First-principles data

In the lab, Ca2ZnN2 (I4/mmm) shows a formation enthalpy of -378.9 kJ/mol, or -0.7854 eV/atom (powder, high-temperature oxide melt drop solution calorimetry). At the PBEsol level, Ca₂ZnN₂ (space group I4/mmm, #139) shows an E_form of -0.81 eV atom⁻¹.
According to r2SCAN+rVV10, PbZnS₂ (space group R-3m, #166) (remark: doubtful: the gap is so narrow that the bands may be inverted) has a hole conductivity effective mass (directional harmonic mean) of 0.325 mₑ.
Experimentally, Li2O (Fm-3m) has a density of 2013 kg/m³ (298 K) and a cohesive energy of 275.99 kcal/mol (single crystal, 0 K). At the r2SCAN level, Li₂O (lithium oxide) (space group P4/n, #85) shows a mass density of 2.01 g/cm3, a ΔE vs. competing phases of 63 meV atom⁻¹ and a cohesive energy (E_coh) of 3.92 eV atom⁻¹.
At the the Bethe-Salpeter equation (on r2SCAN's bands) level, KInCl4 (space group I41/a) (gap: HSE06) shows an Eb^BSE (lowest singlet exciton) of 1.488 eV, an energy separation from S1 to the first bright excitonic state of 14 meV, a total oscillator strength of the lowest bright exciton of 0.45 per nm³, a polarization-maximized oscillator strength of the lowest bright excitonic transition of 0.7 per nm³ and an E(S1) − E(T1) of 302.1 meV.
At the vdW-DF3-opt2 level, LaThI₄ (space group Pmma, #51) shows a mass density of 6.54 g/cm3, a ΔE vs. competing phases of 98 meV atom⁻¹ and a density of states at the Fermi level of 0.46 per eV per atom.
At the PBE level, a neutral Ta vacancy (site 2 of 2) in LiAgTa2O6 (space group R3) (40-atom cell, from the pure elements) (remark: doubtful: it includes the strain energy of another functional's geometry) shows a defect formation energy of 13.56 eV.
At the r2SCAN+D4 level, AlICl₆ (space group C2/m, #12) shows a total magnetic moment per atom of 0.00 μ_B/atom.
According to r2SCAN, YbMg₂As₂ (space group P-3m1, #164) has a mass density of 5.42 g/cm3, a ΔE vs. competing phases of -92 meV atom⁻¹, a cohesive energy (E_coh) of 3.35 eV atom⁻¹ and a density of states at the Fermi level of 0.14 per eV per atom.
At the r2SCAN level, LaAl₂Ge₂ (space group P-3m1, #164) (uniaxial [0001] strain of -2%) shows a near-Fermi-level density of states (DOS, window half-width ≈ 0.2 eV) of 0.336 states/eV per atom, a direction-averaged Drude plasma frequency of 4.436 eV, an intraband plasma frequency ωp (E ∥ ab) of 5.291 eV, an unscreened plasma frequency along c of 1.742 eV, a direction-averaged ρλ of 18.64 10⁻¹⁶ Ω m² and a ρλ perpendicular to the c-axis of 13.43 10⁻¹⁶ Ω m².
At the r2SCAN level, Mn2Se3 (space group P-3m1) shows a volume magnetization μ0M of 0.86 T, a magnitude of the spin polarization at the Fermi level of 100 % and a magnetic energy difference ΔE = E_other − EFM (lowest-energy other order) of 10 meV per magnetic atom.
According to PBEsol, B2 ScAg (space group Pm-3m) (+3% uniaxial strain along [001]) has a ρλ perpendicular to the c-axis of 10.34 10⁻¹⁶ Ω m², a ρ0λ along c of 9.262 10⁻¹⁶ Ω m², a strain energy of 1.402 meV atom⁻¹ and a σ_uniaxial (tensile > 0) of 1.117 GPa.
At the r2SCAN level, ordered PtGe₀.₅Si₀.₅ (space group P4mm, #99) shows an E_form of -0.47 eV atom⁻¹.
According to PBE, CuAu-ordered GaSb₀.₅As₀.₅ (space group P-4m2, #115) (superlattice, 1/1 stacking) has a mass density of 5.206 g/cm3, an average nearest-neighbour interatomic distance of 2.564 angstrom, an a-axis length of 4.233 angstrom, a lattice constant c of 5.983 angstrom, a mean nearest-neighbour (NN) distance of arsenic for a coordination number of 4 of 2.534 angstrom and a mean nearest-neighbour (NN) distance of antimony for a coordination number of 4 of 2.652 angstrom.
According to HSE06, KC2O3F3 (space group Cm) has a computed Eg^dir of 7.91 eV.
According to PBEsol, CuAu-ordered GaAlAs2 (space group P-4m2) (-3.6% uniaxial strain along [001]) has a single-crystal elastic constant C33 of 100.8 GPa, a single-crystal elastic constant C44 of 54.57 GPa, a strain energy of 6.662 meV atom⁻¹, a σ_uniaxial (tensile > 0) of -2.485 GPa, a VRH Poisson's ratio of 0.267 and a polycrystalline longitudinal sound velocity of 5.318 km/s.
As measured, unstrained CdF2 (Fm-3m) has a thermal conductivity of 4.4 W/(m K) (300 K, steady-state longitudinal heat flow) and a thermal conductivity of 4.3 W/(m K) (300 K). At the PBEsol level, fluorite CdF2 (space group Fm-3m) (-1% uniaxial strain along [001]) shows a lowest Γ-point phonon frequency excluding acoustic modes (imaginary reported as negative) of 219.2 cm^-1, an average κL at 300 K of 3.941 W m⁻¹ K⁻¹, a lattice thermal conductivity κ⊥ (normal to c) at 300 K of 3.928 W m⁻¹ K⁻¹, a c-axis phonon thermal conductivity κph at T = 300 K of 3.967 W m⁻¹ K⁻¹ and a mean phonon thermal conductivity κph at 300 K, excluding phonon-isotope scattering of 3.951 W m⁻¹ K⁻¹.